Computed values

According to r2SCAN+U, ScCrAsO6 in P42nm has an electron effective mass of 6.50 electron masses.
According to PBEsol, trigonal KCdInCl6 in P312 has a shear modulus (Hill average) of 6.98 GPa, a Young's modulus (Hill average) of 18.43 GPa, an elastic constant C11 of 37.92 GPa, an elastic constant C12 of 20.22 GPa and an elastic constant C13 of 11.48 GPa.
At the r2SCAN+SOC level, electron transport in tetragonal indium monofluoride in P4/nmm (remark: The undoped crystal's own electrons and holes change the coefficient by 10 μV/K or more up to 10²⁰ per cm³ at 300 K, up to 10²¹ at 600 K and up to 10²¹ at 900 K, and the second set's often at heavier doping and lower temperature too. Those values hang on the overlap, and on giving electrons and holes the same relaxation time. r2SCAN can close a real gap. HSE06 gives these bands no gap) shows a Seebeck coefficient at 300 K (doping 1e+18 per cm³) of -7 μV/K, a Seebeck coefficient at 300 K (doping 1e+19 per cm³) of -7 μV/K, a Seebeck coefficient at 300 K (doping 1e+20 per cm³) of -8 μV/K and a Seebeck coefficient at 300 K (doping 1e+21 per cm³) of -9 μV/K.
According to r2SCAN, M′-samarium tantalate (at a temperature of 600 K) has a lattice thermal conductivity (a) of 4.2 W/(m K), a lattice thermal conductivity (b) of 3.0 W/(m K) and a lattice thermal conductivity (c) of 4.2 W/(m K).
At the r2SCAN+rVV10 level, a monoclinic C10H8CoN2S2(001) slab in C2/c (terminated by H (out of CHS), with H, C, CS (out of CHS) and C beneath, from the bulk band edges) shows a surface electron affinity of 3.4 eV.
At the r2SCAN+rVV10 level, monoclinic platinum tetrafluoride in P2/c (remark: without LO-TO splitting) shows a highest zone-center phonon of 673 cm⁻¹.
According to HSE06, rhombohedral Bi3AsTe6 in R3m has a computed least direct gap of 0.48 eV.
According to r2SCAN+rVV10, triclinic C5H16CdCl2O9P2 in P-1 has a computed least direct gap of 5.05 eV.
According to LAK, 2H-aluminum nitride has an elastic constant C33 of 398 GPa, an elastic constant C44 of 128 GPa and an elastic constant C66 of 142 GPa. As measured, AlN (P63mc) has a C33 of 402 GPa (wurtzite, Brillouin scattering), a C44 of 125 GPa and a C66 of 135 GPa (wurtzite, 300 K, from (C11-C12)/2).
At the r2SCAN level, orthorhombic ScAsSe in Pnma shows a computed band gap of 0.2 eV.
According to r2SCAN+rVV10, trigonal Ca3Cu2Zn2P4 in P-3m1 (-4.5% strain applied along the [0001] axis) has an energy relative to the unstrained cell of 13.22 meV/atom and a uniaxial stress, positive in tension of -5.098 GPa.
At the r2SCAN level, monoclinic Sc6SbSe3 in P2_1/m shows a states at the Fermi level per eV per atom of its element (Sc 3d) of 0.87, a states at the Fermi level per eV per atom of its element (Sb 5s) of 0.007, a states at the Fermi level per eV per atom of its element (Sb 5p) of 0.052 and a states at the Fermi level per eV per atom of its element (Se 4p) of 0.049.
According to r2SCAN, orthorhombic CrMn2Ir5 in Pbam has a magnetisation of 0.24 T and a spin polarisation at Fermi level of 39 %.
According to r2SCAN, hexagonal Ti4SnC2As in P-6m2 has a permittivity at 633 nm (ε1) of 2.2 and a permittivity at 633 nm (ε2) of 15.
According to r2SCAN, tetragonal TiNi9As2 in P4/mmm has an interband ε2 (3 eV) of 16 and an interband ε2 (5 eV) of 8.2.
According to r2SCAN+U, rhombohedral Cs2CeV3F12 in R-3m has a largest spin moment within a sphere of 2.02 μB.
At the r2SCAN+U level, monoclinic mercury(II) metavanadate in C2/m shows a bulk modulus of 34 GPa.
According to HSE06, monoclinic MnTeO4 in P2/c has a volume of 12 Å³ per atom.
At the LDA level, WOBr4 in I4 (remark: doubtful) shows an electron effective mass of 0.57 electron masses.
According to HSE06, triclinic C14H20CuN4O12Zn in P-1 has a computed band gap of 2.6 eV.
At the r2SCAN level, tetragonal La2Ni4InP3 in P-4m2 shows an electrons per atom (filled shells, In 5s) of 1.2, a band centre from the Fermi level (filled shells, In 5s) of -6.10 eV, an electrons per atom (filled shells, In 5p) of 2.1, an electrons per atom (filled shells, P 3p) of 3.8 and a band centre from the Fermi level (filled shells, P 3p) of -4.15 eV.
According to r2SCAN, rhombohedral COTe in R3m has a hole mass (harmonic mean over directions) of 1.863 m_e.
At the r2SCAN level, orthorhombic MgCoAl4 in Cmcm shows a shear modulus of 58 GPa and a Young's modulus of 144 GPa.
At the HSE06+D3(BJ) level, boron at the copper position in orthorhombic copper metasilicate in Pmma (site fraction 1/8) (remark: not the ground state) shows a substitution energy of 0.8 eV.